| Formula | Symmetry | System | Functional | Result | experiment |
|---|---|---|---|---|---|
| (01-1)-oriented triclinic CrNa₄O₄ surface | P-1 | slab: large | r2SCAN meta-GGA | OH adsorption energy (r2SCAN) -1.18 eV; OOH adsorption energy (r2SCAN) 2.02 eV; r2SCAN adsorption energy difference (OH minus OOH) -3.201 eV | - |
| teschemacherite (NH₄HCO₃) | - | - | r2SCAN+rVV10 | compression modulus 25 GPa | - |
| epsilon-In₂S₃ | - | -0.5% uniaxial strain along [11-20] | r2SCAN meta-GGA | mean atomic volume 22.3 Å3/atom | unstrained In2S3 (R-3c): volume = 21.83 Å³/atom (diffraction) |
| orthorhombic CrN₄Sr₄ | Pnma | - | r2SCAN meta-GGA | me* along b 2.6 m_0; conduction-band effective mass along a 3.0 m_0; electron m* (∥ c) 8.2 m_0 | - |